{"compound": "monoclinic NaBa4B10O18ClF2", "space_group": "No. 14", "method": "r2SCAN", "electron mass (at 16° from a) [m_e]": 0.77, "electron mass (along b) [m_e]": 0.85, "electron mass (at 16° from the normal to the ab plane) [m_e]": 0.90}
{"compound": "sinoite (disilicon dinitride oxide)", "system": "B_Si center", "method": "DD-RSH-CAM", "remark": "further charges may be stable", "zero phonon line (electron capture at charge 0) [eV]": 5.89, "relaxation energy (electron capture at charge 0) [eV]": 1.23, "mean phonon energy (electron capture at charge 0) [meV]": 103, "lower bound on the Huang Rhys factor (electron capture at charge 0)": 11.9, "classical barrier to nonradiative capture (electron capture at charge 0) [eV]": 4.40, "emission peak if radiative (electron capture at charge 0) [eV]": 4.65}
{"compound": "orthorhombic MgFeF4", "space_group": "No. 65", "method": "r²SCAN+U", "bulk over shear modulus": 2.79, "longitudinal sound speed [km/s]": 6.56, "transverse sound speed [km/s]": 3.23, "mean sound speed [km/s]": 3.63, "Debye temperature [K]": 477, "minimum lattice thermal conductivity [W/(m K)]": 1.4}
{"compound": "triclinic Cd2MnPaO6", "space_group": "No. 2", "method": "r²SCAN+U shifted to the HSE06 gap", "onset of direct absorption at 1 per μm [eV]": 3.32, "calculated onset above band gap [eV]": 0.19, "onset of direct absorption at 10 per μm [eV]": 4.34, "direct absorption at 589 nm [per μm]": 0.00, "efficiency of an ideal solar cell 0.5 μm thick by direct absorption [%]": 1.5}
{"compound": "trigonal RbTmZnBr6", "space_group": "No. 149", "method": "r²SCAN+rVV10", "remark": "4f levels left out", "energy above hull [meV/atom]": 47, "density [g/cm³]": 4.28}
{"compound": "hexagonal ordered Zr2In0.5Ga0.5C", "space_group": "No. 187", "method": "r2SCAN", "states at the Fermi level [per eV per atom]": 0.28}
{"compound": "monoclinic CuAl5Se8", "space_group": "No. 5", "system": "absolute temperature 300 K", "method": "r2SCAN", "lattice thermal conductivity (a) [W/(m K)]": 5.8, "lattice thermal conductivity (b) [W/(m K)]": 6.6, "lattice thermal conductivity (c) [W/(m K)]": 6.0}
{"compound": "Hg7O3Cl2", "space_group": "Pbcm", "method": "r²SCAN shifted to the HSE06 gap", "refractive index at 589 nm (along a)": 2.66, "refractive index at 589 nm (along b)": 3.07, "refractive index at 589 nm (along c)": 2.44}
{"compound": "cubic ordered Ga0.75Al0.25P", "space_group": "No. 215", "system": "Ga_i center, at the allowed chemical potentials that minimize its formation energy", "method": "r²SCAN with HSE06 band edges", "remark": "further charges may be stable", "formation energy with Fermi level in mid gap [eV]": 3.29}
{"compound": "monoclinic Na2ZnGe2S6", "space_group": "No. 9", "system": "r2SCAN-optimized structure", "method": "LC-ωPBE", "calculated band gap [eV]": 8.6, "experimental value": "band gap = 3.25 eV"}
{"compound": "Li2CaPuO6", "space_group": "R-3", "method": "r2SCAN", "energy of formation [eV/atom]": -2.3}
{"compound": "trigonal TiTaNbMo6", "space_group": "No. 149", "method": "r2SCAN", "density [g/cm³]": 10.24, "mean distance to the nearest neighbour [Å]": 2.724, "lattice constant a [Å]": 7.738, "lattice constant c [Å]": 2.806, "mean distance from Ta to its 8 nearest neighbours [Å]": 2.772, "mean distance from Nb to its 8 nearest neighbours [Å]": 2.772}
{"compound": "Ba3In2O6(001) [I4/mmm]/BaZrO3(100) [Pm-3m] interface", "method": "r²SCAN+rVV10", "work of separation [J/m²]": 2.68, "shortest distance across [Å]": 2.07, "interface dipole [eV]": -0.868}
{"compound": "H2I3", "space_group": "Fdd2", "method": "r²SCAN+rVV10", "unscreened plasma energy of free electrons [eV]": 5.54, "least unscreened plasma energy over polarisations [eV]": 1.48, "lowest plasmon [eV]": 5.14, "plasmonic quality −ε1/ε2 at 633 nm": 11, "sunlight absorbed by an opaque piece [%]": 45, "daylight through a 10 nm film [%]": 89}
{"compound": "tetragonal Cu2CaCl4", "space_group": "No. 111", "method": "PET-OMAD-S (machine-learned potential)", "lowest optical phonon at the zone centre (negative if imaginary) [cm⁻¹]": 38.07}
{"compound": "Li4WO5", "space_group": "P-1", "system": "Li vacancy, site 1f at 0.5 0 0.5", "method": "r²SCAN with HSE06 band edges", "transition level above valence band (0/-1) [eV]": 1.32, "transition level below conduction band (0/-1) [eV]": 3.74}
{"compound": "cubic metallic lithium", "space_group": "No. 229", "method": "r2SCAN", "elastic constant C33 [GPa]": 14.6, "elastic constant C44 [GPa]": 11.7, "elastic constant C66 [GPa]": 11.7, "experimental value": "C44 = 9.6 GPa (single crystal)"}
{"compound": "orthorhombic Y2MgS4", "space_group": "No. 36", "method": "r2SCAN", "nearest neighbours (Mg–S) [Å]": 2.54, "nearest neighbours (Y–S) [Å]": 2.70}
{"compound": "Ba4AgCuO6", "space_group": "Cmcm", "method": "r²SCAN shifted to the HSE06 gap", "refractive index at long wavelengths": 2.27, "electronic permittivity": 5.16, "refractive index at 589 nm": 2.63, "birefringence at long wavelengths": 0.095, "birefringence at 589 nm": 0.316, "onset of direct absorption at 1 per μm [eV]": 2.42}
{"compound": "rhombohedral VCr4Mo2", "space_group": "No. 166", "method": "PBEsol", "volume [Å³/atom]": 13}
{"compound": "triclinic AgGaI3Br", "space_group": "No. 1", "method": "r²SCAN+rVV10", "hole mass (at 11° from [111]) [m_e]": 1.1, "hole mass (at 21° from [11−1]) [m_e]": 1.6, "hole mass (at 22° from [1−10]) [m_e]": 2.6}
{"compound": "hexagonal Y3Mg3RhPtCu", "space_group": "No. 174", "method": "r2SCAN", "bulk modulus [GPa]": 80}
{"compound": "Be on an InAlP2(001) substrate", "method": "r2SCAN", "interface energy [J/m²]": 1.43}
{"compound": "triclinic BaGaB4O8(OH)·H2O", "space_group": "No. 2", "method": "r2SCAN", "remark": "has imaginary modes", "electronic permittivity": 2.62, "refractive index": 1.62, "birefringence": 0.075, "reflectance below the gap": 0.056, "electronic polarisability [Å³ per formula unit]": 17.1, "highest polar longitudinal frequency [cm-1]": 3791}
{"compound": "orthorhombic CsCeSiSe4", "space_group": "No. 19", "method": "time-dependent r²SCAN", "main peak of electron energy loss by TDDFT [eV]": 18.3}
{"compound": "Zr3AuS", "space_group": "Cmcm", "method": "Boltzmann equation in r²SCAN+rVV10", "remark": "without scattering by electrons; metallic, and in good metals electrons carry most of the heat; the lattice part leaves out scattering by electrons, so may be too high", "ratio of the best direction's lattice thermal conductivity to the worst's at 300 K by the Boltzmann equation in r2SCAN": 1.90, "lattice thermal conductivity in its worst direction at 300 K by the Boltzmann equation in r2SCAN [W/(m K)]": 1.99, "mean lattice thermal conductivity in r2SCAN with dispersion forces at 300 K [W/(m K)]": 2.97}
{"compound": "trigonal Ca2ZnS3", "space_group": "No. 164", "method": "r2SCAN", "calculated band gap [eV]": 3.0}
{"compound": "monoclinic Na2CaPuCl8", "space_group": "No. 10", "method": "r²SCAN+U", "site moments (Pu) [μB]": 3.86}
{"compound": "orthorhombic Sc6Ir5Sn", "space_group": "No. 71", "method": "r2SCAN", "permittivity at 633 nm (ε1)": -5.5, "permittivity at 633 nm (ε2)": 9.7}
{"compound": "tetragonal Ba2Pd3AuIn4", "space_group": "No. 115", "method": "r2SCAN", "interband ε2 (3 eV)": 5.8, "interband ε2 (5 eV)": 5.0}
{"compound": "tetragonal IrCoAl2", "space_group": "No. 123", "system": "(001) in-plane biaxial strain of +2%", "method": "r2SCAN", "net moment [μB/atom]": 0.1}
{"compound": "tetragonal Ca2RuRh3Si4", "space_group": "No. 115", "method": "r2SCAN", "colour CIELAB (L*)": 75, "colour CIELAB (a*)": -1, "colour CIELAB (b*)": 4, "colour CIELAB (C*)": 5}